DFT results

MACE-MPA-0 (machine-learned potential) predicts that WRu2Al (space group Fm-3m) has a lowest optical-branch frequency at the BZ center (negative for an imaginary mode) of 107.3 1/cm. PET-OMAD-S (machine-learned potential) gives osmium dioxide (space group No. 136) (+2% biaxial strain in the (001) plane) a lowest optical-branch frequency at the BZ center (negative for an imaginary mode) of 154.0 1/cm. CHGNet 0.3.0 (machine-learned potential) predicts that nickeline (nickel arsenide) (-1.5% uniaxial strain along [0001]) has a lowest optical-branch frequency at the BZ center (negative for an imaginary mode) of 70.82 1/cm. PBEsol gives cubic cadmium fluoride a lowest optical-branch frequency at the BZ center (negative for an imaginary mode) of 223.3 1/cm, a mean κ_lat (T = 300 K) of 4.159 W/(m K) and an average lattice thermal conductivity of the isotopically pure crystal at room temperature of 4.170 W/(m K). As measured, it has a thermal conductivity of 4.3 W/(m K) (300 K). PET-MAD-S 1.6 (machine-learned potential) predicts that ordered Mg0.5Zn0.5O (space group No. 31) (-2.4% uniaxial strain along [001], other dimensions held) has a lowest optical-branch frequency at the BZ center (negative for an imaginary mode) of 75.62 1/cm. PET-MAD-S 1.6 (machine-learned potential) gives L11 PtCu (space group R-3m) (+1% biaxial strain in the (0001) plane) a lowest optical-branch frequency at the BZ center (negative for an imaginary mode) of 121.7 1/cm. MACE-MPA-0 (machine-learned potential) gives matlockite (PbFCl) (space group P4/nmm) a lowest optical-branch frequency at the BZ center (negative for an imaginary mode) of 33.77 1/cm. PBEsol predicts that Ta2GeSi3 (space group P4mm) has a lowest optical-branch frequency at the BZ center (negative for an imaginary mode) of 130.4 1/cm, a ρ_ph(300 K) in the ab plane of 9.491 uOhm cm, a ρ_c (phonon-limited, 300 K) of 13.06 uOhm cm, an EPC constant λ of 0.277 and an electronic mean free path at room temperature of 13.15 nm. When TaGe0.5Si1.5 (alloy, P6222) is measured, the resistivity is 73 μΩ cm (298 K). r²SCAN predicts that Ni3Si (space group Pm-3m) has a lowest optical-branch frequency at the BZ center (negative for an imaginary mode) of 211.9 1/cm. PBEsol predicts that palladium sulfide (space group No. 194) has a lowest optical-branch frequency at the BZ center (negative for an imaginary mode) of 88.22 1/cm. SevenNet-l3i5 (machine-learned potential) predicts that Mg2Si (space group Fm-3m) (-2.25% biaxial strain in the (001) plane) has a lowest optical-branch frequency at the BZ center (negative for an imaginary mode) of 193.2 1/cm. MACE-MPA-0 (machine-learned potential) predicts that Hf2TiSnO8 (space group No. 111) has a lowest optical-branch frequency at the BZ center (negative for an imaginary mode) of -45.06 1/cm. PBEsol gives Y6InAlN8 (space group No. 12) (+1.5% uniaxial strain along [100]) a lowest optical-branch frequency at the BZ center (negative for an imaginary mode) of -37.76 1/cm. PET-OMAD-S (machine-learned potential) gives calcium carbide (space group No. 139) (+0.8% biaxial strain in the (100) plane) a lowest optical-branch frequency at the BZ center (negative for an imaginary mode) of 221.1 1/cm. PET-OMAD-S (machine-learned potential) predicts that antiperovskite Sr3NSb (space group Pm-3m) has a lowest optical-branch frequency at the BZ center (negative for an imaginary mode) of 77.84 1/cm, a mean κ_lat (T = 300 K) of 2.122 W/(m K) and an average lattice thermal conductivity of the isotopically pure crystal at room temperature of 2.127 W/(m K). PBEsol predicts that ZrSiC2 (space group P3m1) (+2% biaxial strain in the (0001) plane) has a lowest optical-branch frequency at the BZ center (negative for an imaginary mode) of 50.90 1/cm. PBEsol gives B3 aluminum arsenide (-1.6% uniaxial strain along [001]) a lowest optical-branch frequency at the BZ center (negative for an imaginary mode) of 353.6 1/cm, a mean κ_lat (T = 300 K) of 73.54 W/(m K), a lattice thermal conductivity perpendicular to the c axis at room temperature of 74.38 W/(m K), a lattice thermal conductivity parallel to c (300 K) of 71.85 W/(m K) and an average lattice thermal conductivity of the isotopically pure crystal at room temperature of 73.54 W/(m K). Experimentally, unstrained AlAs (F-43m) has a thermal conductivity of 91 W/(m K) (300 K, handbook value) and a thermal conductivity of 84 W/(m K) (bulk, approximate value). Experimentally, unstrained AlAs (zincblende, F-43m) has a thermal conductivity of 0.8 W/(cm K). r²SCAN gives CsCl-type ScRu (-1% biaxial strain in the (001) plane) a lowest optical-branch frequency at the BZ center (negative for an imaginary mode) of 217.0 1/cm. MACE-MPA-0 (machine-learned potential) gives W2Mo (space group No. 164) a lowest optical-branch frequency at the BZ center (negative for an imaginary mode) of 146.8 1/cm. PBEsol gives rocksalt hafnium nitride (+3% uniaxial strain along [001]) a lowest optical-branch frequency at the BZ center (negative for an imaginary mode) of 419.4 1/cm, a ρ_ph(300 K) in the ab plane of 11.51 uOhm cm, a ρ_c (phonon-limited, 300 K) of 16.60 uOhm cm, an EPC constant λ of 0.806 and an electronic mean free path at room temperature of 5.344 nm. In the lab, unstrained HfN (Fm-3m) shows a resistivity of 33 μΩ cm (295 K, handbook value). In the lab, unstrained HfN (rock-salt, Fm-3m) shows a resistivity of 33 μΩ cm (bulk, approximate). PET-OMat-S (machine-learned potential) gives Na2ZnGe (space group F-43m) a lowest optical-branch frequency at the BZ center (negative for an imaginary mode) of 102.3 1/cm. PBEsol predicts that ordered Sn0.5Si0.5O2 (space group No. 65) (+3% biaxial strain in the (001) plane, other dimensions held) has a lowest optical-branch frequency at the BZ center (negative for an imaginary mode) of 162.0 1/cm, an average high-frequency dielectric constant of 4.340 and a polarization-averaged long-wavelength refractive index of 2.083. r²SCAN+D3(BJ) gives YPaO4 (space group No. 141) (+1.5% biaxial strain in the (001) plane) a lowest optical-branch frequency at the BZ center (negative for an imaginary mode) of 134.2 1/cm, an average high-frequency dielectric constant of 5.014, a polarization-averaged long-wavelength refractive index of 2.239 and an extraordinary minus ordinary refractive index of 0.028. LDA gives GaBAsSb (space group No. 160) a lowest optical-branch frequency at the BZ center (negative for an imaginary mode) of 73.35 1/cm. PET-OMat-S (machine-learned potential) gives α-quartz silica (-1.5% biaxial strain in the (0001) plane) a lowest optical-branch frequency at the BZ center (negative for an imaginary mode) of 122.5 1/cm. SevenNet-l3i5 (machine-learned potential) predicts that CuWAl6 (space group P4/mmm) has a lowest optical-branch frequency at the BZ center (negative for an imaginary mode) of 41.70 1/cm. PBEsol predicts that Si2N2O (space group Cmc21) (+2% uniaxial strain along [010]) has a lowest optical-branch frequency at the BZ center (negative for an imaginary mode) of 167.8 1/cm, a mean κ_lat (T = 300 K) of 74.78 W/(m K) and an average lattice thermal conductivity of the isotopically pure crystal at room temperature of 75.90 W/(m K). PET-OMat-S (machine-learned potential) gives Mo2RuCu (space group No. 99) a lowest optical-branch frequency at the BZ center (negative for an imaginary mode) of 71.03 1/cm. r²SCAN predicts that CuAu-ordered In0.5Ga0.5Sb has a lowest optical-branch frequency at the BZ center (negative for an imaginary mode) of 36.31 1/cm. PET-OMat-S (machine-learned potential) predicts that HfZr2N3 (space group No. 164) has a lowest optical-branch frequency at the BZ center (negative for an imaginary mode) of 111.3 1/cm. PBEsol predicts that ZrTaAl2 (space group No. 123) has a lowest optical-branch frequency at the BZ center (negative for an imaginary mode) of 103.1 1/cm, a ρ_ph(300 K) in the ab plane of 16.43 uOhm cm, a ρ_c (phonon-limited, 300 K) of 19.64 uOhm cm, an EPC constant λ of 0.473 and an electronic mean free path at room temperature of 7.430 nm. PBEsol gives TiMo2 (space group No. 139) a lowest optical-branch frequency at the BZ center (negative for an imaginary mode) of 222.9 1/cm, a ρ_ph(300 K) in the ab plane of 6.822 uOhm cm, a ρ_c (phonon-limited, 300 K) of 15.73 uOhm cm, an EPC constant λ of 0.317 and an electronic mean free path at room temperature of 9.695 nm.